First-principles data

compound, symmetry, case, theory, remark, calculated bandgap energy [eV], experiment
tetragonal Sr2Au4In3Bi, #115, -, HSE06, -, 0.00, -
La2GaSi3, Pmm2, -, rev-vdW-DF2, -, 0.00, -
hexagonal LiNbS2, #187, -, WC, -, 0.41, -
rhombohedral Sr2LuSbO6, #148, -, HSE06, -, 5.54, -
hexagonal lanthanum fluoride, #194, -, r2SCAN, -, 6.76, LaF3 (P-3c1): band gap = 10.0 eV (approximate)
sulvanite copper niobium sulfide, -, -, r2SCAN0, -, 3.53, -
tetragonal HfNb2VC4, #139, -, HSE06, -, 0.00, -
beta-germanium disulfide, #14, -, HSE06, -, 3.47, "GeS2 (amorphous): optical gap = 3.07 eV (298 K, Tauc gap)"
trigonal ZnAl2, #164, -, rev-vdW-DF2, -, 0.00, -
trigonal KNaSO4, #164, -, HSE06, -, 7.19, -
monoclinic Ca3Te2S, #15, -, HSE06, -, 2.35, -
monoclinic dysprosium oxide, #12, -, GW (G0W0@r2SCAN), 4f levels left out, 6.26, Dy2O3 (Ia-3): band gap = 4.9 eV (optical edge)
rhombohedral B4NP2As, #160, -, HSE06, -, 0.89, -
monoclinic NaLaPdO3, #12, -, r2SCAN, -, 0.75, -
SrCuMn2F8, Cmmm, on the lattice of SrCuFe2F8, HSE06, doubtful, 2.22, -
monoclinic MgCu2SiSSe3, #8, -, PBEsol, -, 0.99, -
orthorhombic CaRh2O4, #62, -, HSE06, -, 2.75, -
CaNi2AgZn2, P-3m1, -, HSE06, -, 0.00, -
monoclinic ZnScMo3O8, #9, -, r2SCAN+U, -, 1.37, -
Al3BN4, P-43m, +1% biaxial strain in the (110) plane, DD-RSH-CAM, -, 5.42, -
monoclinic ordered Cd0.2Zn0.8Se0.4Te0.6, #12, at 1.5 GPa, HSEsol, -, 0.00, -
cubic barium hexafluorosilicate, #225, "+4.5% equibiaxial strain in (001), other strain components zero", HISS, -, 9.65, -
monoclinic NaP3O8, #12, -1% axial strain in the [001] direction, GW (G0W0@HSE06), -, 8.69, -
Zn2FeWO6, P21/c, -, HSE06, -, 2.10, -